{"compound": "La2ScAs2", "space_group": "P4/mbm", "method": "r2SCAN+rVV10", "bulk modulus [GPa]": 73}
{"compound": "IrAu8", "space_group": "I4/mmm", "method": "r2SCAN meta-GGA", "bulk modulus [GPa]": 170}
{"compound": "Mn3Ni2Pt3", "space_group": "Immm", "method": "r2SCAN meta-GGA", "bulk modulus [GPa]": 187}
{"compound": "SrCa3", "space_group": "C2/m", "method": "r2SCAN meta-GGA", "bulk modulus [GPa]": 16}
{"compound": "ScHfRuIr", "space_group": "F-43m", "method": "r2SCAN meta-GGA", "bulk modulus [GPa]": 195}
{"compound": "Ca2Sc3S6", "space_group": "C2/m", "method": "r2SCAN meta-GGA", "bulk modulus [GPa]": 67}
{"compound": "Sc2Al3Si2", "space_group": "C2/m", "method": "r2SCAN meta-GGA", "bulk modulus [GPa]": 102}
{"compound": "BaCu2In5", "space_group": "Immm", "method": "r2SCAN meta-GGA", "bulk modulus [GPa]": 55}
{"compound": "Fe4PtAl5", "space_group": "P4/mmm", "method": "r2SCAN meta-GGA", "bulk modulus [GPa]": 121}
{"compound": "Pd2AgZn", "space_group": "P4/mmm", "method": "HSE03", "bulk modulus [GPa]": 129}
{"compound": "MgWO4", "space_group": "Pbcn", "experiment": "MgWO4 (wolframite, P2/c): bulk modulus 160 GPa (powder, high-pressure x-ray diffraction)", "method": "r2SCAN meta-GGA", "bulk modulus [GPa]": 124}
{"compound": "Y2Ni3CuGa4", "space_group": "P-4m2", "method": "r2SCAN meta-GGA", "bulk modulus [GPa]": 118}
{"compound": "BaB6", "space_group": "Pm-3m", "method": "r2SCAN0", "bulk modulus [GPa]": 155}
{"compound": "Ru5Ir3AgCu", "space_group": "P3m1", "method": "PET-OMat-S (machine-learned potential)", "bulk modulus [GPa]": 243}
{"compound": "Nb4MoGe5Sb5", "space_group": "P4/nmm", "method": "r2SCAN meta-GGA", "bulk modulus [GPa]": 131}
{"compound": "cubic pyrochlore Ca2Ta2O7", "method": "r2SCAN meta-GGA", "bulk modulus [GPa]": 164}
{"compound": "CaLaMgGa", "space_group": "F-43m", "method": "r2SCAN meta-GGA", "bulk modulus [GPa]": 40}
{"compound": "orthorhombic LaVO3", "method": "r2SCAN meta-GGA", "bulk modulus [GPa]": 180}
{"compound": "MgZr16As15", "space_group": "Im-3m", "method": "r2SCAN meta-GGA", "bulk modulus [GPa]": 120}
{"compound": "Ca2Pd6Ge", "space_group": "R-3m", "method": "r2SCAN meta-GGA", "bulk modulus [GPa]": 116}
{"compound": "Rh5Ge3", "space_group": "Pbam", "method": "r2SCAN meta-GGA", "bulk modulus [GPa]": 183}
{"compound": "NbMnCoAl", "space_group": "F-43m", "method": "r2SCAN meta-GGA", "bulk modulus [GPa]": 217}
{"compound": "SrSnTeSe", "space_group": "Pmm2", "method": "r2SCAN+rVV10", "bulk modulus [GPa]": 36}
{"compound": "Na3InO3", "space_group": "P-1", "method": "r2SCAN meta-GGA", "bulk modulus [GPa]": 48}